[experimental] BaCoF4 (Cmc21, Z = 4, diffraction): unit cell volume = 360.4 Å³
[experimental] Ho6FeBi2 (P-62m, Z = 1, diffraction): unit cell volume = 243 Å³
[experimental] Cu9P4H2O20 (P-1, Z = 1, 297 K, diffraction): unit cell volume = 377.1 Å³
[experimental] LuB2Os3 (P6/mmm, 6 atoms per cell, polycrystal, 295 K, powder XRD): unit cell volume = 78.63 Å³
[experimental] Mn (I-43m, 58 atoms per cell, diffraction): unit cell volume = 707.6 Å³
[experimental] NiS (NiAs type, P63/mmc, 4 atoms per cell): unit cell volume = 54.02 Å³
[experimental] LaC2 (CaC2 type, I4/mmm, 6 atoms per cell, 297 K, neutron diffraction): unit cell volume = 101.7 Å³
[experimental] AgBH6C6N4F4 (Pc, Z = 2, 298 K, diffraction): unit cell volume = 499.9 Å³
[experimental] V3Si (cubic, Pm-3n, 8 atoms per cell, single crystal, 293 K, undeformed, 24.6 at% Si, Kossel X-ray diffraction): unit cell volume = 105.6 Å³
[experimental] C4H9O3N (P212121, 68 atoms per cell, 12 K, diffraction): unit cell volume = 530.5 Å³
[experimental] MnTe (P63/mmc, Z = 2, diffraction): unit cell volume = 100.8 Å³
[experimental] BaEr2CuO5 (Pnma, 36 atoms per cell, diffraction): unit cell volume = 487.2 Å³
[experimental] Na2SbAu (Cmcm, 16 atoms per cell, diffraction): unit cell volume = 409.9 Å³
[experimental] ZnBaPr2S5 (tetragonal, I4/mcm, 36 atoms per cell): unit cell volume = 844.8 Å³
[experimental] LiCoO2 (layered α-NaFeO2 type (HT), R-3m, hexagonal axes, 12 atoms per cell, powder, hydrothermally synthesised, XRD): unit cell volume = 96.49 Å³
[experimental] H3C3BrN2 (P21/c, Z = 4, 200 K, diffraction): unit cell volume = 465.7 Å³
[experimental] Na3Ca2BiO6 (Fddd, Z = 8, 294 K, diffraction): unit cell volume = 1287 Å³
[experimental] CaSe (Fm-3m, Z = 4, X-ray diffraction): unit cell volume = 207.1 Å³
[experimental] CeGa2 (C32, P6/mmm, Z = 1): unit cell volume = 69.34 Å³
[experimental] BaSm2PdO5 (P4/mbm, Z = 2, X-ray diffraction): unit cell volume = 261.3 Å³
[experimental] Na3PS4 (I-43m, Z = 2, powder): unit cell volume = 339.8 Å³
[experimental] SiC6P2H18Cl4 (P21/c, 62 atoms per cell, 120 K, diffraction): unit cell volume = 692.7 Å³
[experimental] Rb3YF6 (I4/mmm, Z = 2, diffraction): unit cell volume = 403.3 Å³
[experimental] Zn2NBr (Pna21, 16 atoms per cell, 293 K, X-ray diffraction): unit cell volume = 290.1 Å³